RhPtNiAl3 (space group P4mm, tetragonal) was studied in LDA, where its near-Fermi-level density of states (DOS, window half-width ≈ 0.2 eV) equals 0.367 states/eV per atom.
Within r2SCAN, Ga2AlAs3 (space group I-4m2) is found to have an orientationally averaged effective hole mass (harmonic average) of 0.171 mₑ, a G_Hill of 46.68 GPa, a Young's modulus (Voigt–Reuss–Hill average) of 115.6 GPa, a Hill-averaged Poisson ratio of 0.238 and a calculated Vickers hardness (empirical relation) of 7.048 GPa.
K4Te2(CO3) (space group P-6m2, hexagonal) was studied in evGW0, where its calculated band gap E_g equals 3.7 eV.
Within PBE against the same mixture, LuZrNS2 (space group P21/c, monoclinic) (compare: mixture) is found to have a PBE energy relative to the mixture of competing phases of 86 meV atom⁻¹.
ilmenite-type CaSnO3 was studied in r2SCAN, where its total magnetic moment per atom equals 0.0 μB per atom.
Within r2SCAN, YbSbO4 (space group I41/amd, tetragonal) is found to have a site magnetic moment (max.) of 0.96 μ_B and a saturation magnetic polarisation J_s of 0.14 T.
hcp Cd was studied in PET-OMAD-S (machine-learned potential), where its atomic volume equals 21 Å³ per atom. Measurements on it find a volume of 21.59 Å³/atom (diffraction).
Within PBEsol, cubic InAs (space group F-43m, cubic) (pressure: 4.5 GPa) is found to have a G_Hill of 25.93 GPa, a Young's modulus (Voigt–Reuss–Hill average) of 69.90 GPa, an elastic stiffness constant C11 of 97.81 GPa, an elastic stiffness constant C12 of 65.89 GPa, an elastic stiffness constant C44 of 35.90 GPa and a Hill-averaged Poisson ratio of 0.348. When InAs (F-43m) at ambient pressure is measured, the shear modulus is 29.5 GPa (isotropic average of measured elastic constants), the Young's modulus is 74 GPa, the C11 is 83.29 GPa, the C12 is 45.26 GPa, the C44 is 39.5 GPa (293 K) and the Poisson's ratio is 0.28 (polycrystal).
Within r2SCAN+rVV10, Cr(BF4)F (space group C2) is found to have a density of 3.28 g/cm3, a formation energy ΔE_cp relative to the most competing phases of 23 meV atom⁻¹ and a cohesive energy (E_coh) of 4.99 eV per atom.
MgRh2O4 (space group P2/m, monoclinic) (temperature: 300, grain: 20) was studied in Boltzmann equation in r2SCAN, where its average κ_L at room temperature (BTE, r2SCAN) equals 18.75 W/m-K, its minimum over directions of the lattice thermal conductivity κ_l at room temperature from r2SCAN Boltzmann transport equals 6.23 W/m-K, its max/min LTC anisotropy at room temperature (DFT-r2SCAN + BTE) equals 4.31, its average phonon broadening relative to mode frequency at room temperature from the BTE with the r2SCAN functional equals 1.7 %, its fraction of the phonon thermal conductivity carried by interband tunneling at room temperature (r2SCAN BTE) equals 2 % and its phonon thermal conductivity for 20 nm grains at room temperature calculated with r2SCAN equals 7.9 W/m-K.
Within SevenNet-l3i5+D3(BJ) (machine-learned potential), a nanosheet of BiSbTe3 (space group R3m, rhombohedral) (2 layers thick) is found to have a cleavage energy E_cl of 0.4 J m⁻².
AlB2-type TaB2 (space group P6/mmm, hexagonal) was studied in PBEsol, where its in-plane ρλ product equals 5.782 10⁻¹⁶ Ω m² and its bulk resistivity × MFP, c direction equals 5.597 10⁻¹⁶ Ω m².
Within PBEsol, ScInN2 (space group R-3m) (-1.2% biaxial strain in the (10-10) plane) is found to have a K_0 of 210 GPa.
Within r2SCAN, of the electrons alone, LiAlO2 (space group P4/nmm) is found to have a refr. index of 1.627 and a n_max − n_min of 0.019. Experiment gives LiAlO2 (orthorhombic, Pna21) a refractive index of 1.604 (at 589 nm, least principal value).
Within PBEsol, Li3Ga2 (space group R-3m, rhombohedral) (sheared by +1.8% between the [0001] and [11-20] axes) is found to have a bulk resistivity at room temperature of 12 μΩ cm.
zinc-blende CdS (-0.75% biaxial strain parallel to (111)) was studied in Stillinger-Weber (force field), where its atomic volume equals 25 Å³ per atom. In the lab, unstrained CdS (F-43m) shows a volume of 24.81 Å³/atom (diffraction).
Mg2Ga2O5 (space group P21, monoclinic) was studied in r2SCAN, where its effective mass of electrons equals 0.37 mₑ.
TiC (space group Fm-3m, cubic) (cell parameters taken from ZrC) was studied in PBEsol, where its Debye temperature derived from elastic moduli equals 633.7 K.
Within r2SCAN+rVV10, LiAgIn2S4 (space group Pc, monoclinic) is found to have a density of 4.20 g/cm3, a formation energy ΔE_cp relative to the most competing phases of 0 meV atom⁻¹ and a cohesive energy (E_coh) of 3.64 eV per atom.
Within rev-vdW-DF2, C (space group R-3m, rhombohedral) (pressure: 2 GPa) is found to have an atomic volume of 9 Å³ per atom. Measurements on C (Fd-3m) at ambient pressure find a volume of 5.67 Å³/atom (diffraction).
Within r2SCAN, FeO2 (space group Pbca, orthorhombic) is found to have a density of 5.41 g/cm3, a cohesive energy (E_coh) of 4.66 eV per atom and a total DOS at the Fermi energy of 0.074 per eV per atom.
Within PET-OMAD-S (machine-learned potential), RbYS2 (space group R-3m, rhombohedral) (remark: without LO-TO splitting) is found to have a highest-frequency Γ mode without LO–TO splitting of 264 cm⁻¹.
Within PBE, KF (space group Fm-3m, cubic) is found to have an atomic volume of 20 Å³ per atom. Experiment gives it a volume of 19.11 Å³/atom (diffraction).
diamond cubic Sn (-1.5% biaxial strain parallel to (001)) was studied in GFN1-xTB (tight binding), where its lowest optical phonon frequency at Γ (imaginary shown as negative) equals 213.2 cm⁻¹.